Simulation summary

| crystal | space group | case | observed | functional | remark | result |
|---|---|---|---|---|---|---|
| B2 CaPd | - | - | - | PET-MAD-S 1.6 (machine-learned potential) | - | longitudinal speed of sound in a polycrystal 4.089 km/s; transverse speed of sound in a polycrystal 2.051 km/s; elastic Debye temperature 246.6 K |
| Na3CuMn2S4 | I-42m | - | - | GGA-PBE | - | formation energy -0.73 eV per atom |
| ThAl2 | P63/mmc | wavelength: 200, thickness: 10 | - | r²SCAN, for the best-conducting or the mean polarisation | - | energy of the lowest plasmon for the best-conducting or the mean polarisation 14.59 eV |
| ordered YAs0.5P0.5 | #123 | - | - | PET-OMAD-S (machine-learned potential) | - | transverse speed of sound in a polycrystal 3.106 km/s; elastic Debye temperature 360.8 K |
| rocksalt CaSe | #225 | - | - | PET-OMAD-S (machine-learned potential) | - | volume 25.3 Å³ per atom |
| SrCa(CO3)2 | P21/c | - | - | r²SCAN | - | shear modulus 27 GPa; Young's modulus 72 GPa |
| rocksalt OSr | - | pressurized to 3 GPa | OSr (rock salt, Fm-3m) at ambient pressure: longitudinal speed of sound 5.674 km/s (single crystal, 300 K, Hill average from single-crystal constants, ultrasonic pulse), transverse speed of sound 3.423 km/s (single crystal, 298 K, Hill average from single-crystal constants, ultrasonic pulse), Debye temperature 438.5 K (296 K, from elastic constants, Hill average of single-crystal elastic constants, ultrasonic pulse) | PET-OMAD-S (machine-learned potential) | - | longitudinal speed of sound in a polycrystal 5.802 km/s; transverse speed of sound in a polycrystal 3.350 km/s; elastic Debye temperature 436.9 K |
| AlAsInP | #156 | biaxially strained by -0.75% in the (0001) plane | - | HSE06@PBE | - | calculated band gap 2.01 eV |
| WC-type CTa | - | - | CTa (Fm-3m): volume 11.04 Å³/atom (diffraction) | LDA | - | volume 11.1 Å³ per atom |
| rock-salt SrS | Fm-3m | - | - | rev-vdW-DF2 | - | mean electron effective mass 0.41 electron masses |
| HgNi | #221 | - | - | isotropic Eliashberg theory in r²SCAN | - | superconducting temperature by isotropic Eliashberg theory in r2SCAN 0.0 K |
| GeHf2 | #140 | biaxially strained by +1.2% in the (001) plane | - | BLYP | doubtful: the k-mesh, or the interpolation on it, may be too coarse | density of states within about 0.2 eV of the Fermi level 0.395 states/eV per atom |